Calculated properties

Calculations on ZrNbMn [I4mm] with r2SCAN meta-GGA yield a color coordinate L* of 81, a CIELAB a* of 3, a CIELAB b* of 4 and a C* value in CIELAB color space of 5.
Calculations on Nb2WZn [P4/mmm] with r2SCAN meta-GGA yield a density of electronic states g(E) within roughly 0.2 eV on either side of the Fermi level of 0.386 states/eV per atom and an average band velocity magnitude at E_F of 4.055 10⁵ m/s.
Calculations on the (10-10) surface of Zr5Pb3Se [P63/mcm] (ending in Pb over Zr) with r2SCAN meta-GGA yield a γ_surf of 1.4 J/m2.
With r2SCAN meta-GGA, we obtain for LHO pyrochlore an EFG tensor eigenvalue V_zz for La of -16.1 ×10²¹ V/m², an asymmetry parameter of the electric field gradient at La of 0.00, a modulus of the lanthanum nuclear quadrupole coupling e²Qq/h of 80.4 MHz, a La NQR frequency ν_NQR (highest line) of 17.2 MHz, an EFG tensor eigenvalue V_zz for Hf of 25.1 ×10²¹ V/m² and an asymmetry parameter of the electric field gradient at Hf of 0.00.
Calculations on Sr2SiS4 [Pnma] with r2SCAN meta-GGA yield a silicon 3p occupation number per atom of 2.2, a sulfur 3p occupation number per atom of 5.1 and a centroid of the occupied S 3p PDOS (E_VBM = 0) of -1.94 eV.
With r2SCAN+rVV10 shifted to the HSE06 gap, we obtain for Hg3SiTe2F6 [C2/m] a long-wavelength refractive index of 2.35, an ε_∞ of 5.51, a real part of the complex refractive index at 589 nm of 2.55, a birefringence in the long-wavelength limit of 0.273, a birefringence at 589 nm of 0.354 and an Abbe number V_d of 8.4.
Calculations on the Ce-Fe-Al compound CeFe4Al8 [I4/mmm] with r2SCAN meta-GGA yield an average volume per atom of 15 A^3/atom.
Calculations on Pd3Cu2In2 [R-3m] (-1% biaxial strain in the (0001) plane) with HSEsol yield a theoretical VBM–CBM gap of 0.0 eV.
With r2SCAN meta-GGA, we obtain for calcium gold nitride (Ca2AuN) [Cmcm] an average volume per atom of 20 A^3/atom. Experimentally, Ca2AuN (Cmcm) has a volume of 19.89 Å³/atom (diffraction).
With HSE06 hybrid DFT, we obtain for Zn3CuSe4 [P-43m] a theoretical VBM–CBM gap of 0.0 eV.
Calculations on LaAsO4 [I41/amd] with r2SCAN meta-GGA yield a B_0 of 117 GPa.
With r2SCAN+rVV10, we obtain for Na2TlLaI6 [R3] an average Bader volume of Na of 10.2 Å^3, an average Bader volume of Tl of 33.7 Å^3, an average Bader volume of La of 23.4 Å^3 and an average Bader volume of I of 55.3 Å^3.
With HSE06+SOC, we obtain for electrons in Zn4TeSe3 [R3m] a maximum S²σ/τ at 300 K of 1.5 ×10¹⁰ W/(m K² s), a maximum S²σ/τ at 600 K of 4.0 ×10¹⁰ W/(m K² s) and a maximum S²σ/τ at 900 K of 7.3 ×10¹⁰ W/(m K² s).
With r2SCAN+rVV10, we obtain for amorphous Si50Se50 (remark: a learned potential made the glass) a material density of 3.229 g/cm³, a Young's modulus of elasticity of 32.5 GPa, a mean coordination of 3.01, a bond length (mean) of 2.321 Å and a ΔE_f of -0.230 eV atom⁻¹.
Calculations on lithium magnesium silicide (Li2MgSi) [P-43m] with r2SCAN meta-GGA yield a mean phonon frequency ⟨ω⟩ for Li atoms of 296 1/cm, a mean phonon frequency ⟨ω⟩ for Mg atoms of 227 1/cm and a mean phonon frequency ⟨ω⟩ for Si atoms of 221 1/cm.
Calculations on yttrium bismuth antimonide (Y5Bi4Sb) [Immm] with r2SCAN+rVV10 yield a minimum yttrium–antimony bond distance d_min of 3.10 Å and a minimum yttrium–bismuth bond distance d_min of 3.13 Å.